Experimentally, unstrained C (diamond, Fd-3m) has a thermal conductivity of 19.5 W/(cm K), or 1950 W/(m K) (300 K).
Q: What does r²SCAN give for cubic diamond (C) (biaxial ε_∥ = +2.4%, (110) plane)?
A: The minimum optical phonon frequency ω_min at the Γ point (imaginary modes negative) is 1233 cm^-1, the average lattice thermal conductivity at 300 K is 1830 W/(m K) and the average κ_L at 300 K (isotopically pure) is 2616 W/(m K).

Task: estimate the r²SCAN result for spinel CdGa2O4.
Answer: minimum optical phonon frequency ω_min at the Γ point (imaginary modes negative) 132.9 cm^-1, ε_∞ (isotropic average) 4.108, polarization-averaged long-wavelength refractive index 2.027 and linear birefringence (e-ray index minus o-ray index) 0.000

Measurements on unstrained Mg3Sb2 (P-3m1) find a thermal conductivity of 1.4 W/(m K) (300 K) and a thermal conductivity of 1.55 W/(m K) (single crystal, in the basal plane, steady state below 300 K).
Q: What does PBEsol give for anti-La2O3-type Mg3Sb2 (under uniaxial strain of +1.5% in the [0001] direction)?
A: The minimum optical phonon frequency ω_min at the Γ point (imaginary modes negative) is 74.52 cm^-1, the average lattice thermal conductivity at 300 K is 1.574 W/(m K), the lattice thermal conductivity perpendicular to the c axis at 300 K is 1.476 W/(m K) and the average κ_L at 300 K (isotopically pure) is 1.581 W/(m K).

Task: estimate the r²SCAN result for InAlWO6 (space group #163).
Answer: minimum optical phonon frequency ω_min at the Γ point (imaginary modes negative) 104.5 cm^-1, ε_∞ (isotropic average) 4.598, polarization-averaged long-wavelength refractive index 2.144 and linear birefringence (e-ray index minus o-ray index) -0.110

Task: estimate the PBEsol result for Mg2YIr2 (space group #139).
Answer: minimum optical phonon frequency ω_min at the Γ point (imaginary modes negative) 67.44 cm^-1

Task: estimate the r²SCAN result for CsRb2KS2 (space group #115) (under uniaxial strain of +3.6% in the [100] direction).
Answer: minimum optical phonon frequency ω_min at the Γ point (imaginary modes negative) 44.35 cm^-1, ε_∞ (isotropic average) 3.048 and polarization-averaged long-wavelength refractive index 1.746

Task: estimate the PET-OMat-S (machine-learned potential) result for B6PAs3Sb2 (space group P3m1).
Answer: minimum optical phonon frequency ω_min at the Γ point (imaginary modes negative) 70.57 cm^-1

Q: What does PBEsol give for CdZnS2 (space group #26)?
A: The minimum optical phonon frequency ω_min at the Γ point (imaginary modes negative) is 45.09 cm^-1, the average lattice thermal conductivity at 300 K is 12.13 W/(m K) and the average κ_L at 300 K (isotopically pure) is 12.88 W/(m K).

Task: estimate the r²SCAN result for InAl4Sb5 (space group #119).
Answer: minimum optical phonon frequency ω_min at the Γ point (imaginary modes negative) 43.08 cm^-1, ε_∞ (isotropic average) 10.92 and polarization-averaged long-wavelength refractive index 3.304

Task: estimate the PBEsol result for BaBiPO6 (space group #149).
Answer: minimum optical phonon frequency ω_min at the Γ point (imaginary modes negative) 92.62 cm^-1, ε_∞ (isotropic average) 4.442, polarization-averaged long-wavelength refractive index 2.108 and linear birefringence (e-ray index minus o-ray index) -0.423

Task: estimate the LDA result for LiCaTeI (space group #160).
Answer: minimum optical phonon frequency ω_min at the Γ point (imaginary modes negative) 18.12 cm^-1

Task: estimate the HSE06 result for MnRh2Al3 (space group #123) (biaxially strained by +1.5% in the (001) plane, cell otherwise fixed).
Answer: minimum optical phonon frequency ω_min at the Γ point (imaginary modes negative) 103.5 cm^-1

Q: What does PBEsol give for chalcopyrite LiInTe2 (biaxially strained by +2.4% in the (110) plane, cell otherwise fixed)?
A: The minimum optical phonon frequency ω_min at the Γ point (imaginary modes negative) is 42.20 cm^-1, the ε_∞ (isotropic average) is 7.277 and the polarization-averaged long-wavelength refractive index is 2.697.

Task: estimate the LDA result for Hf2GaSb3 (space group #115) (6 GPa).
Answer: minimum optical phonon frequency ω_min at the Γ point (imaginary modes negative) 85.32 cm^-1

Task: estimate the PET-MAD-S 1.6 (machine-learned potential) result for Zr5Zn2C3 (space group #166).
Answer: minimum optical phonon frequency ω_min at the Γ point (imaginary modes negative) 41.18 cm^-1

Task: estimate the EAM (force field) result for NiAgCu2Al6 (space group #156).
Answer: minimum optical phonon frequency ω_min at the Γ point (imaginary modes negative) 35.70 cm^-1

Q: What does PET-MAD-S 1.6 (machine-learned potential) give for Ag2MgGeTe4 (space group #82)?
A: The minimum optical phonon frequency ω_min at the Γ point (imaginary modes negative) is 28.29 cm^-1.

Q: What does EAM (force field) give for Pt3Au2 (space group #166)?
A: The minimum optical phonon frequency ω_min at the Γ point (imaginary modes negative) is 38.53 cm^-1.

Q: What does PET-OMAD-S (machine-learned potential) give for MnCo (space group #51) (4 GPa)?
A: The minimum optical phonon frequency ω_min at the Γ point (imaginary modes negative) is 169.7 cm^-1.

Task: estimate the r²SCAN result for PtPdSi4 (space group #123) (15 GPa).
Answer: minimum optical phonon frequency ω_min at the Γ point (imaginary modes negative) 83.48 cm^-1

Q: What does r²SCAN give for In2O3 (space group #60)?
A: The minimum optical phonon frequency ω_min at the Γ point (imaginary modes negative) is 95.95 cm^-1.

Q: What does r²SCAN give for LaMg (space group #63)?
A: The minimum optical phonon frequency ω_min at the Γ point (imaginary modes negative) is -35.85 cm^-1.

Q: What does MACE-MPA-0 (machine-learned potential) give for Pb3ZnSeTe3 (space group #6)?
A: The minimum optical phonon frequency ω_min at the Γ point (imaginary modes negative) is 25.43 cm^-1.

Task: estimate the PET-MAD-S 1.6 (machine-learned potential) result for Rh2Cu3 (space group #166).
Answer: minimum optical phonon frequency ω_min at the Γ point (imaginary modes negative) 70.36 cm^-1